Simulation summary

Task: estimate the PBEsol+D3(BJ) result for ordered Mg0.125Cd0.5Zn0.375S (#156).
Answer: theoretical E_g 1.2 eV

Q: What does hybrid DFT (HSE06) give for RbK2ScV2O8 (P-3m1)?
A: The theoretical E_g is 4.7 eV.

Task: estimate the hybrid DFT (HSE06) result for zinc sulfide (ZnS) (#62).
Answer: theoretical E_g 3.4 eV
In the lab, ZnS (phase not stated) shows a band gap of 3.8 eV (direct).

Q: What does DFT (r2SCAN) give for aluminum antimonide (AlSb) (#63)?
A: The theoretical E_g is 0.0 eV.
In experiments on AlSb (zincblende, F-43m), the band gap is 1.6 eV (0 K).

Task: estimate the DFT (PBEsol) result for TiAuTl (F-43m).
Answer: theoretical E_g 0.3 eV

Task: estimate the hybrid DFT (HSE06) result for InGeGaTe3 (#107) ((100) biaxial strain, ε = +2%).
Answer: theoretical E_g 0.0 eV

Task: estimate the hybrid DFT (HSE06) result for Ag3MnI2Cl6 (#12).
Answer: theoretical E_g 0.0 eV

Task: estimate the hybrid DFT (HSE06) result for the (001) surface of MnIr4 (I4/m) (3.8 Å film) (remark: not the ground state).
Answer: theoretical E_g 0.0 eV

Q: What does HISS give for Cu2FeSiS4 (#121) (remark: not the ground state)?
A: The theoretical E_g is 2.9 eV.

Q: What does hybrid DFT (HSE06) give for Ra2PuS6 (#137)?
A: The theoretical E_g is 1.6 eV.

Q: What does hybrid DFT (HSE06) give for RbNaNiAs2 (#63)?
A: The theoretical E_g is 1.4 eV.

Q: What does DFT (r2SCAN) give for Ti3Cu3C (#227)?
A: The theoretical E_g is 0.0 eV.

Q: What does GW (G0W0 from HSE06) give for CdInSbS (#160)?
A: The theoretical E_g is 0.5 eV.

Task: estimate the hybrid DFT (HSE06) result for MgCuSTe (#123).
Answer: theoretical E_g 0.0 eV

Task: estimate the r2SCAN+SOC result for the (10-10) YPd2Sn surface (#194) (thickness t = 11.8 Å).
Answer: theoretical E_g 0.0 eV
Measurements on bulk YPd2Sn (D0_3 (BiF3 type), Fm-3m) find a band gap of 0 eV (a metal, no gap).

Task: estimate the hybrid DFT (HSE06) result for Cs3Ag2Cl3IBr (#119).
Answer: theoretical E_g 2.8 eV

Task: estimate the hybrid DFT (HSE06) result for ammonium azide ((NH4)(N3)) (#53).
Answer: theoretical E_g 5.5 eV

Q: What does GW (G0W0 from r2SCAN) give for MgZn3S2Se2 (R3m) (+0.5% uniaxial strain along [0001])?
A: The theoretical E_g is 2.9 eV.

Task: estimate the hybrid DFT (HSE06) result for Ga2Al3Sb3Te3 (#1).
Answer: theoretical E_g 1.3 eV

Q: What does hybrid DFT (HSE06) give for MgV4O10 (Amm2)?
A: The theoretical E_g is 1.9 eV.

Q: What does hybrid DFT (HSE06) give for NaLi2PbF8 (#10)?
A: The theoretical E_g is 3.6 eV.

Task: estimate the DFT (PBEsol) result for Mn3Cr5Co4Ge4 (#215) (remark: doubtful).
Answer: theoretical E_g 0.0 eV

Task: estimate the DFT (r2SCAN) result for Sn2LaTaO6 (#148).
Answer: theoretical E_g 2.9 eV

Q: What does r2SCAN+rVV10 give for Y2CuSe (#63)?
A: The theoretical E_g is 0.0 eV.

Task: estimate the hybrid DFT (HSE06) result for KNaTiGeO5 (#67).
Answer: theoretical E_g 5.1 eV

Task: estimate the hybrid DFT (HSE06) result for ordered W0.5Mo0.5O3 (#38).
Answer: theoretical E_g 2.7 eV

Task: estimate the HISS result for WCo2 (#227).
Answer: theoretical E_g 0.0 eV

Q: What does hybrid DFT (HSE06) give for Rb2KCaF5 (#123)?
A: The theoretical E_g is 7.4 eV.

Task: estimate the r2SCANh result for Sr2CaWO6 (#14) (single point on the r2SCAN geometry).
Answer: theoretical E_g 4.4 eV
Measurements on it find a band gap of 3.51 eV (double perovskite, powder, optical gap quoted from earlier work).

Q: What does evGW@r2SCAN give for ZrAs2O6F2 (#164)?
A: The theoretical E_g is 8.0 eV.

Task: estimate the DFT (r2SCAN) result for Fe6CoPt5 (#71).
Answer: theoretical E_g 0.0 eV

Q: What does hybrid DFT (HSE06) give for cristobalite-type PNO (#24)?
A: The theoretical E_g is 6.7 eV.